{"formula": "SrCaZn2Cl8", "sg": "I-4, no. 82", "case": "[001]–[110] shear strain: +3.6%", "xc": "DD-PBE0", "computed smallest direct gap [eV]": 7.353}
{"formula": "ScF3", "sg": "P6_3/mmc, no. 194", "case": "constrained to the YF3 lattice", "xc": "LC-ωPBE", "computed smallest direct gap [eV]": 12.29}
{"formula": "C3H6N8", "sg": "P-1, no. 2", "case": "biaxial ε∥ = +2%, (001) plane", "xc": "rVV10", "computed smallest direct gap [eV]": 3.905}
{"formula": "Cs2CaCdI6", "case": "(10-10)-oriented slab, approximately 7 Å thick, with Cl on the outermost I sites", "xc": "r²SCAN", "computed smallest direct gap [eV]": 3.352}
{"formula": "MgZn2N2", "sg": "P-3m1", "case": "-1% biaxial strain in the (0001) plane", "xc": "sX-LDA", "computed smallest direct gap [eV]": 1.211}
{"formula": "RbAg2Cl3", "sg": "Immm, no. 71", "xc": "HSE06", "computed smallest direct gap [eV]": 3.638}
{"formula": "chalcopyrite AgGaS2", "sg": "I-42d, no. 122", "case": "biaxial ε∥ = +3.6%, (100) plane", "xc": "PBEsol", "remark": "doubtful: two programs disagree under PBEsol", "computed smallest direct gap [eV]": 0.861, "experiment": "unstrained AgGaS2 (I-42d): band gap = 2.76 eV (298 K)"}
{"formula": "Al6NP4As", "sg": "P3m1, no. 156", "case": "pressure: 4 GPa", "xc": "rSCAN", "computed smallest direct gap [eV]": 0.707}
{"formula": "Sr2Mg3O5", "sg": "Immm, no. 71", "xc": "HSE06", "computed smallest direct gap [eV]": 3.340}
{"formula": "Cd2Zn4Se3Te3", "sg": "P3m1, no. 156", "xc": "PBEsol", "remark": "doubtful: the gap is so narrow that the bands may be crossed or inverted", "computed smallest direct gap [eV]": 0.040}
{"formula": "Zn3CdO2S2", "sg": "C2", "case": "+2% biaxial strain in the (001) plane", "xc": "HSE06", "computed smallest direct gap [eV]": 2.062, "strain energy [meV atom⁻¹]": 4.689, "direction-averaged in-plane stress σip (positive for tension) [GPa]": 2.260}
{"formula": "thiourea phase I (CH4N2S)", "xc": "HSE06+D3", "computed smallest direct gap [eV]": 4.614}
{"formula": "Th4N4BrF3", "sg": "I4mm, no. 107", "xc": "ωB97X", "computed smallest direct gap [eV]": 8.815}
{"formula": "CaBi2ZrO6", "sg": "R-3, no. 148", "xc": "optB88-vdW", "computed smallest direct gap [eV]": 2.456}
{"formula": "TiSnO4", "sg": "I-4m2, no. 119", "case": "biaxial ε∥ = +1.5%, (001) plane", "xc": "HSE06", "computed smallest direct gap [eV]": 4.207}
{"formula": "Li2TlAsO4", "sg": "I-42m, no. 121", "xc": "GAM", "computed smallest direct gap [eV]": 3.021}
{"formula": "C12H9NOS2", "sg": "P2_1/c, no. 14", "case": "pressure: 2 GPa", "xc": "HISS", "computed smallest direct gap [eV]": 3.693, "directionally averaged hole effective mass (harmonic mean) [m0]": 1.441}
{"formula": "NbS2Cl2", "sg": "C2/m, no. 12", "xc": "r²SCAN+rVV10", "computed smallest direct gap [eV]": 1.643}
{"formula": "ordered Sn0.25Si0.75", "sg": "Pmmn, no. 59", "xc": "B1WC", "computed smallest direct gap [eV]": 1.115}
{"formula": "wurtzite GaP", "sg": "P63mc", "case": "-1.5% biaxial strain in the (10-10) plane", "xc": "HSE06", "computed smallest direct gap [eV]": 2.030, "experiment": "GaP (P63mc): band gap = 2.19 eV (nanostructure, film, 10 K, photoluminescence excitation)"}
{"formula": "Al6GaP3As4", "sg": "R3m, no. 160", "xc": "PBE0", "computed smallest direct gap [eV]": 3.240}
{"formula": "ordered Si0.5Sn0.5", "sg": "Pmma, no. 51", "xc": "HSE06", "computed smallest direct gap [eV]": 0.273}
{"formula": "AlSCl", "sg": "P3m1, no. 156", "xc": "LDA", "computed smallest direct gap [eV]": 3.783}
{"formula": "YAlTa2O8", "sg": "P2, no. 3", "xc": "HSE06", "computed smallest direct gap [eV]": 5.463, "median optical excitation energy [eV]": 10.47}
{"formula": "Hg2Mg3S4Se", "sg": "R3m, no. 160", "case": "[11-20]–[0001] shear strain: +1.5%", "xc": "HSE06", "computed smallest direct gap [eV]": 1.508}
{"formula": "Mg5SSeTe3", "sg": "R3m", "case": "+1.2% uniaxial strain along [1-100]", "xc": "r²SCAN", "computed smallest direct gap [eV]": 2.239}
{"formula": "CS2", "sg": "Pnma, no. 62", "case": "pressure: 1.5 GPa", "xc": "rVV10", "computed smallest direct gap [eV]": 2.450}
{"formula": "C5H6O2", "sg": "P2_1/c, no. 14", "xc": "BEEF-vdW", "computed smallest direct gap [eV]": 2.938}
{"formula": "Sr4PbS5", "sg": "I4/mmm, no. 139", "case": "constrained to the Sr4CaS5 lattice", "xc": "HSE06", "computed smallest direct gap [eV]": 1.945}
{"formula": "Na5BiO5", "sg": "C2/m, no. 12", "xc": "r²SCAN", "computed smallest direct gap [eV]": 1.609}
{"formula": "H-type La2Si2O7", "case": "+1.6% [010] uniaxial strain", "xc": "PBEsol", "computed smallest direct gap [eV]": 4.830}
{"formula": "C12H7NO3", "sg": "P-1, no. 2", "case": "pressure: 1 GPa", "xc": "rVV10", "computed smallest direct gap [eV]": 1.797}